DFT results

KAg2CeCl8 (P-1) by HSE06 => largest unsigned sphere-projected magnetic moment among silver sites 0.15 μ_B, largest unsigned sphere-projected magnetic moment among chlorine sites 0.10 μ_B
KVBr4 (P-1) by HSE06 => largest unsigned sphere-projected magnetic moment among vanadium sites 1.86 μ_B
Cu1 O8 Se2 Sr1 (P-1, #2) by HSE06 => largest unsigned sphere-projected magnetic moment among copper sites 0.80 μ_B
F12 In1 K6 (R-3, #148) by HSE06 => largest unsigned sphere-projected magnetic moment among fluorine sites 0.48 μ_B
As2 Ba1 Cu2 O8 (P-1, #2) by HSE06 => largest unsigned sphere-projected magnetic moment among copper sites 0.75 μ_B
Cs1 Fe1 Lu1 O3 (Cmcm, #63) by HSE06 => largest unsigned sphere-projected magnetic moment among iron sites 3.22 μ_B
gillespite-type SrCrSi4O10 by HSE06 => largest unsigned sphere-projected magnetic moment among chromium sites 3.04 μ_B
O7 P2 V1 (P2_1, #4) by HSE06 => largest unsigned sphere-projected magnetic moment among vanadium sites 0.81 μ_B
As2 F13 Fe1 H3 O1 (Pnma, #62) by HSE06 => largest unsigned sphere-projected magnetic moment among iron sites 3.37 μ_B
Am1 Fe2 O5 Ra1 (P4/nmm, #129) by HSE06 => largest unsigned sphere-projected magnetic moment among americium sites 5.56 μ_B, largest unsigned sphere-projected magnetic moment among iron sites 3.78 μ_B, largest unsigned sphere-projected magnetic moment among oxygen sites 0.21 μ_B
Fe1 La1 O6 Po1 (P-31c, #163) by HSE06 => largest unsigned sphere-projected magnetic moment among iron sites 4.06 μ_B
In2GaVO6 (R3) by HSE06 => largest unsigned sphere-projected magnetic moment among vanadium sites 1.54 μ_B
Cu6 F19 Sr4 (I23, #197) by HSE06 => largest unsigned sphere-projected magnetic moment among copper sites 0.70 μ_B
Ce1 Nb2 O8 V1 (Cmmm, #65) by HSE06 => largest unsigned sphere-projected magnetic moment among vanadium sites 1.50 μ_B, largest unsigned sphere-projected magnetic moment among cerium sites 0.92 μ_B
Co3 Mg1 Ni1 O8 (R-3m, #166) by HSE06 => largest unsigned sphere-projected magnetic moment among nickel sites 1.69 μ_B, largest unsigned sphere-projected magnetic moment among cobalt sites 1.06 μ_B, largest unsigned sphere-projected magnetic moment among oxygen sites 0.13 μ_B
Ag1 Ca3 Cs4 F12 (Im-3m, #229) by HSE06 => largest unsigned sphere-projected magnetic moment among silver sites 0.65 μ_B, largest unsigned sphere-projected magnetic moment among fluorine sites 0.10 μ_B
Li2 Mg3 Mn1 O6 (C2/m, #12) by HSE06 => largest unsigned sphere-projected magnetic moment among manganese sites 2.70 μ_B
K(O2)4 (P1) by HSE06 => largest unsigned sphere-projected magnetic moment among oxygen sites 0.57 μ_B
Cs1 O8 V2 W1 (P-3m1, #164) by HSE06 => largest unsigned sphere-projected magnetic moment among tungsten sites 0.27 μ_B, largest unsigned sphere-projected magnetic moment among vanadium sites 0.20 μ_B
Br2 Cl4 Rb2 V1 (I4/mmm, #139) by HSE06 => largest unsigned sphere-projected magnetic moment among vanadium sites 0.96 μ_B
F6 Fr2 Zn1 (Fm-3m, #225) by HSE06 => largest unsigned sphere-projected magnetic moment among zinc sites 0.42 μ_B, largest unsigned sphere-projected magnetic moment among fluorine sites 0.26 μ_B
CuV2O6 (P-1) by HSE06 => largest unsigned sphere-projected magnetic moment among copper sites 0.75 μ_B [experimental value: ordered moment = 0.7 μB (triclinic, for Cu, 0 K, powder neutron diffraction with NMR extrapolation)]
Ba1 F8 K2 U1 (I-4m2, #119) by HSE06 => largest unsigned sphere-projected magnetic moment among uranium sites 1.72 μ_B
MgFe2(PO4)2 (C2/c) by HSE06 => largest unsigned sphere-projected magnetic moment among iron sites 3.48 μ_B